Simulation summary

Crystal	Symmetry	Case	Method	Remark	Electron effective mass [m₀]	experiment
Rb2S7Sb4	P-1, No. 2	-	r2SCAN+rVV10	-	1.30	-
AsBa3Na3P2	P-62m, No. 189	-	r2SCAN+rVV10	-	0.41	-
Cu9SbAs2S12	I-42m	-	HSE06+SOC	-	0.52	-
Be2Cs2K4O5	C2/m, No. 12	-	DFT-r2SCAN	-	0.44	-
Ac2HgO4	C2/m, No. 12	-	DFT-r2SCAN	-	0.95	-
GeInKO6Si	C2, No. 5	-	AK13	-	0.51	-
AuBO3	P21/c	-	r2SCAN+rVV10	-	1.10	-
Cr(SO4)F	C2/c	-	r2SCAN+U	-	1.70	-
Y2PbAt2	R-3m	-	r2SCAN+rVV10	-	0.41	-
H2I4LaPu	P-6m2, No. 187	-	r2SCAN+rVV10	-	10.00	-
CuInO3Pb2S	P4/nmm, No. 129	-	DFT-PBEsol	doubtful: the gap is so narrow that the bands may be inverted	0.35	-
BiTeCl	P63mc	-	r2SCAN+rVV10	-	0.23	BiTeCl (P63mc): electron mass = 0.2 m_e (doped, in the basal plane, Shubnikov-de Haas oscillations)
Ag2Cl8Hg2Pd	C2/m, No. 12	-	DFT-HSE06	-	1.54	-
patronite S4V	C2/c, No. 15	-	r2SCAN+rVV10	-	4.80	-
Br3CaIn	Cmcm, No. 63	-	r2SCAN+rVV10	-	0.52	-
RbCuMnSe2	I-4m2	-	DFT-r2SCAN	-	0.31	-
HgS2Te3Zn4	Cm, No. 8	-	DFT-r2SCAN	-	0.12	-
InKO2	P-3m1, No. 164	-	DFT-r2SCAN	-	0.33	-
La2N4NbO2Ta	Pm, No. 6	lattice fixed to that of Y2TaNbN4O2	DFT-HSE06	doubtful	0.75	-
FNa5O16Pr4Si4	I-4, No. 82	-	DFT-r2SCAN	-	0.54	-
CdHLiSe	R-3m, No. 166	-	TASK	-	0.29	-
K3Ir(CN)6	Pbcn	-	DFT-r2SCAN	-	2.80	-
EuClF	P4/nmm	-	DFT-r2SCAN	-	0.52	-
LiBaNiF6	Cc	-	r2SCAN+U	-	31.00	-
NaIrS2	R-3m	-	DFT-PBEsol	-	0.35	-
BCl20Cs3Zr7	R-3c, No. 167	-	r2SCAN+rVV10	-	18.00	-
Ca3Fe2O8Ti	P21, No. 4	-	r2SCAN+U	-	6.80	-
Cr4Ga6Se15	Cm, No. 8	-	DFT-r2SCAN	-	7.30	-
C14H8Se2	P21/c	+2% biaxial strain in the (100) plane, other dimensions held	HSE06+D3(BJ)	-	2.05	-
C18H20N4O6	P-1, No. 2	-	r2SCAN+rVV10	-	4.60	-
AcN4NpSr2	P2/m, No. 10	-	DFT-r2SCAN	-	0.67	-
Cl3Er5O10Se2	C2/m, No. 12	-	DFT-r2SCAN	-	1.70	-